First-principles data

Task: estimate the r2SCAN+U result for Sr3Bi2Fe2O9 (I4/mmm).
Answer: average volume per atom 14.7 Å3/atom

Task: estimate the HSEsol result for CdZnTe2 (P-4m2).
Answer: average volume per atom 30.9 Å3/atom

Q: What does PET-OMat-S (machine-learned potential) give for RuNbN (P4/nmm)?
A: The average volume per atom is 12.8 Å3/atom.

Q: What does r2SCAN+rVV10 give for KHBr2 (P4/mbm)?
A: The average volume per atom is 27.2 Å3/atom.

Task: estimate the r²SCAN result for RbK2Fe2S4 (Cmcm).
Answer: average volume per atom 26.3 Å3/atom

Task: estimate the r²SCAN result for LaGdSb4 (Cmc21).
Answer: average volume per atom 29.8 Å3/atom

Q: What does r²SCAN give for Cu2P2SeS (Cc)?
A: The average volume per atom is 18.2 Å3/atom.

Q: What does PBEsol give for TaW (P4/mmm) (3/3 SL)?
A: The average volume per atom is 16.5 Å3/atom.

Q: What does r²SCAN give for TiTc2Mn (Fm-3m)?
A: The average volume per atom is 14.1 Å3/atom.

Q: What does r²SCAN give for ThMgCd2 (Fm-3m)?
A: The average volume per atom is 24.9 Å3/atom.

Q: What does r²SCAN give for TiRuRhIn (F-43m)?
A: The average volume per atom is 15.4 Å3/atom.

Q: What does r²SCAN give for Mo5SiC4 (P-6m2)?
A: The average volume per atom is 11.2 Å3/atom.

Q: What does r²SCAN give for Sn2WO5 (C2/m)?
A: The average volume per atom is 16.7 Å3/atom.

Task: estimate the r²SCAN result for calcium carbonate (Cmcm).
Answer: average volume per atom 12.6 Å3/atom
As measured, CaCO3 (R-3c) has a volume of 12.22 Å³/atom (diffraction).

Q: What does PBE+D3 give for rocksalt lithium chloride?
A: The average volume per atom is 16.7 Å3/atom.
Measurements on LiCl (Fm-3m) find a volume of 17.00 Å³/atom (diffraction).

Task: estimate the r²SCAN result for ScIr3B (Pm-3m).
Answer: average volume per atom 14.0 Å3/atom
Measurements on it find a volume of 12.79 Å³/atom (diffraction).

Q: What does PW91 give for W (Im-3m)?
A: The average volume per atom is 16.2 Å3/atom.
In experiments on it, the volume is 15.85 Å³/atom (298 K, diffraction).

Q: What does r²SCAN give for Be2Th3Si2O4 (I4/mmm)?
A: The average volume per atom is 15.4 Å3/atom.

Task: estimate the r²SCAN result for NaRh2H2 (I4/mmm).
Answer: average volume per atom 10.6 Å3/atom

Task: estimate the r²SCAN result for BaHgSn (P63/mmc).
Answer: average volume per atom 34.2 Å3/atom
Experiment gives it a volume of 33.17 Å³/atom (diffraction).

Task: estimate the r2SCAN+rVV10 result for NiAs-type nickel antimonide.
Answer: average volume per atom 17.0 Å3/atom
In the lab, it shows a volume of 17.22 Å³/atom (diffraction).

Task: estimate the r2SCAN+rVV10 result for zirconium oxysulfide (R-3m).
Answer: average volume per atom 16.8 Å3/atom
Experiment gives ZrOS (P213) a volume of 15.40 Å³/atom (diffraction).

Q: What does r²SCAN give for RbGaO2 (Pbca)?
A: The average volume per atom is 16.2 Å3/atom.

Task: estimate the r2SCAN+rVV10 result for SiICl (C2/m).
Answer: average volume per atom 32.5 Å3/atom